Calculated properties

We ran PBE+D3 on w-BN and found that its V/N is 5.9 Å³ per atom. When BN (F-43m) is measured, the volume is 5.91 Å³/atom (diffraction).
We ran r²SCAN on MnOF (I41/a) and found that its V/N is 11.3 Å³ per atom.
When ZnO (F-43m) (-2% biaxial strain in the (111) plane) is calculated with PBEsol, the V/N is 11.5 Å³ per atom. Experiment gives unstrained ZnO (P63mc) a volume of 11.80 Å³/atom (diffraction).
When BaCu2S2 (I4/mmm) (+1% biaxial strain in the (001) plane) is calculated with PBEsol, the V/N is 18.5 Å³ per atom. In experiments on unstrained BaCu2S2 (Pnma), the volume is 19.51 Å³/atom (diffraction).
We ran r²SCAN on CsAsO2 (Pbcm) and found that its V/N is 22.7 Å³ per atom.
We ran r²SCAN on HgI2 (I-43m) and found that its V/N is 56.5 Å³ per atom. As measured, HgI2 (P42/nmc) has a volume of 39.46 Å³/atom (diffraction).
When Eu2PdTl (P4/mmm) is calculated with r²SCAN, the V/N is 27.0 Å³ per atom.
We ran LDA on antifluorite Na2Te (-1% uniaxial strain along [001]) and found that its V/N is 30.3 Å³ per atom. Measurements on unstrained Na2Te (Fm-3m) find a volume of 32.42 Å³/atom (diffraction).
When Hf3RhIr2Bi3 (P3m1) is calculated with r2SCAN+rVV10, the V/N is 21.7 Å³ per atom.
We ran PBEsol on Heusler LiAg2Sn and found that its V/N is 17.6 Å³ per atom. Experimentally, it has a volume of 17.90 Å³/atom (293 K, diffraction).
When half-Heusler HfNiSn (F-43m) (at 12 GPa) is calculated with r²SCAN, the V/N is 17.3 Å³ per atom. Experimentally, HfNiSn (F-43m) at ambient pressure has a volume of 18.76 Å³/atom (diffraction).
When BaGa2GeS6 (P1) is calculated with r2SCANh, the V/N is 23.6 Å³ per atom.
We ran PBEsol on SmMn2Si2 (I4/mmm) (-1% biaxial strain in the (001) plane) and found that its V/N is 15.5 Å³ per atom.
We ran PBE on AlBP2 (P3m1) (+1.5% uniaxial strain along [1-100]) and found that its V/N is 16.3 Å³ per atom.
We ran PW91 on SrI2 (Fm-3m) and found that its V/N is 43.7 Å³ per atom. As measured, SrI2 (Pbca) has a volume of 41.18 Å³/atom (diffraction).
When TiGeSiO6 (Ima2) is calculated with HSE06, the V/N is 15.2 Å³ per atom.